Calculated properties

At the r2SCAN level, Sn₂TeI₂ [R3̄m] shows an average electron effective mass of 0.30 m_0.
At the MACE-MPA-0 (machine-learned potential) level, Si₃C₂Ge [Imm2] shows a B0 of 154 GPa.
At the PBE+D3(BJ) level, a two-dimensional structure of In₂SeS [R3m] (4 ML) shows a cleavage energy of 0.31 J/m2.
At the r2SCAN level, KGe₃P [P3m1] shows a volume of 24.9 Å³ per atom.
At the G0W0@r²SCAN level, lithium hexachloroniobate [R3̄] (start: r²SCAN) shows a min. Eg^dir (G0W0, r2SCAN start) of 4.12 eV and a ΔEg (direct minus fundamental, G0W0 from r²SCAN) of 0.10 eV.
At the r2SCAN level, calcium gallate [Fd3̄m] shows a volume of 11.7 Å³ per atom. In experiments on CaGa2O4 (P21/c), the volume is 13.29 Å³/atom (diffraction).
According to r2SCAN, K2PtAs2 [Pnma] has a computed smallest direct gap of 1.67 eV.
According to PBE, Li₂Ni₃SbO₈ [R3̄m] (+4.5% biaxial (0001) strain at constant perpendicular cell length) has an electronic density of states near the Fermi level (within about 0.4 eV) of 0.395 states/eV per atom, a spin polarisation near the Fermi level of 93.25 % and a largest atomic spin magnetic moment of 0.775 μ_B.
According to r²SCAN+rVV10, wolframite-type indium vanadate [P2/c] (spin-unpolarized) has a volume of 10.9 Å³ per atom. Experimentally, InVO4 (Cmcm) has a volume of 13.53 Å³/atom (diffraction).
According to HSE06 with spin-orbit coupling, ThBiAs [P4/nmm] has an energy gap Eg from HSE06 with spin-orbit interaction of 0.00 eV and a topological gap (HSE06) of 0.00 eV.
According to PBEsol, rhombohedral perovskite lanthanum aluminate (uniaxially strained by +2% along [0001]) has an εs of 30.2. As measured, unstrained LaAlO3 (perovskite, R-3c) has a static permittivity of 23 (ceramic, at microwave frequency).
According to PBEsol, ZrTaSi2 [R-3m] has an electronic density of states near the Fermi level (within about 0.2 eV) of 0.583 states/eV per atom, an avg. Fermi velocity vF of 4.323 10⁵ m/s, a GH of 58.71 GPa, a Hill-averaged Young's modulus of 155.0 GPa, an elastic stiffness c11 of 223.8 GPa and an elastic stiffness c12 of 80.83 GPa.
At the HSE06 level, germanium monoxide [R3m] shows a computed smallest direct gap of 2.21 eV.
At the MACE-MPA-0 (machine-learned potential) level, ZrPtGe [F4̄3m] ((111) plane strained biaxially by -2%) shows a volume of 19.4 Å³ per atom. As measured, unstrained ZrPtGe (Pnma) has a volume of 16.91 Å³/atom (295 K, diffraction).
According to r²SCAN+rVV10, cobalt dioxide [I4/m] has a mass density of 4.91 g cm⁻³ and an E_coh of 4.69 eV/atom.
According to r2SCAN, GaSn₂Br₅ [P1̄] has a net magnetic moment μ of 0.00 μB per atom.
According to a learned potential, quasi-harmonic to first order, on a structure that the potential relaxed and DFT didn't, osmium ditelluride [Pa3̄] has a MLIP-predicted c-axis CTE at 300 K of 6.1 ×10⁻⁶ K⁻¹.
According to G0W0@r²SCAN, K₂B₂S₃O₁₃ [P1] (start: r²SCAN) has a min. Eg^dir (G0W0, r2SCAN start) of 9.82 eV and a ΔEg (direct minus fundamental, G0W0 from r²SCAN) of 0.10 eV.
At the HSE06 level, CdZnGeS₄ [I4̄] shows a volume of 22.7 Å³ per atom.
According to r²SCAN+rVV10, Na₄Ti₁₁O₂₄ [P2₁/m] has an E_form of -3.15 eV/atom.
According to r2SCAN, epsilon-titanium hydride has a ρ0 × λ (∥ c) of 14.70 10⁻¹⁶ Ω m² and an energy relative to the fluorite phase of -4.01 meV per atom.
According to PBEsol, Y₂ScC₄S [Imm2] has a PBEsol (∂P/∂T)_V at 300 K of 3.61 MPa/K.
At the r2SCAN level, AgCdGaSe3 [C2221] shows an E_form of -0.61 eV/atom.
According to r²SCAN+rVV10, Cs₃W₅S₁₀F₃ [P1] has a computed band-gap energy of 1.57 eV.